| crystal | symmetry | case | functional | remark | result | lab value |
|---|---|---|---|---|---|---|
| molybdenum sulfide selenide | P63mc, no. 186 | - | HSE06+D3 | - | calculated least direct gap 2.15 eV; calculated band gap with spin-orbit coupling 1.09 eV; density 6.49 g/cm³; energy above competing phases 5 meV/atom | MoSeS (P3m1): band gap 1.96 eV (film, 1 layer, 13 K, scanning tunnelling spectroscopy) |
| Pb3Se2S | P63/mmc, no. 194 | - | r2SCAN+rVV10 | - | density 7.97 g/cm³; energy above competing phases 32 meV/atom; cohesive energy 3.60 eV/atom | - |
| BaLa5Te8 | I-4 | - | r2SCAN+rVV10 | - | nearest neighbours (La–Te) 3.24 Å; nearest neighbours (Ba–Te) 3.38 Å | - |
| Sr6SeS5 | C2/m, no. 12 | F at the S position (FS), 4h site at (0, 0.17, 0.5) | HSE06 | - | transition level above valence band (+1/0) 3.30 eV; transition level below conduction band (+1/0) 0.05 eV | - |
| TlSrVS4 | P21/m | - | r2SCAN+rVV10 | - | elastic constant (C46) -1.3 GPa | - |
| Sr2NI(0001)/GaAs(111)B heterointerface | - | - | r2SCAN+rVV10 with HSE06 band edges | - | valence offset (film less substrate) -1.11 eV; conduction offset (film less substrate) 0.381 eV | - |
| amorphous La80Si20 oxynitride with 32% N | - | - | r2SCAN+rVV10 | a learned potential made the glass | density 5.829 g/cm³; Young's modulus 76.678 GPa; mean coordination of the cations 5.842; mean bond length 2.392 Å; formation energy -2.861 eV/atom | - |
| ordered Mg0.25Zn0.75O | Pmn21, no. 31 | - | r²SCAN | - | band gap's slope at 300 K -0.45 meV/K; band gap's zero point shift -304 meV; band gap's shift at 300 K -375 meV; band gap's change from 0 to 300 K -71 meV; mean electronic permittivity 3.80 | - |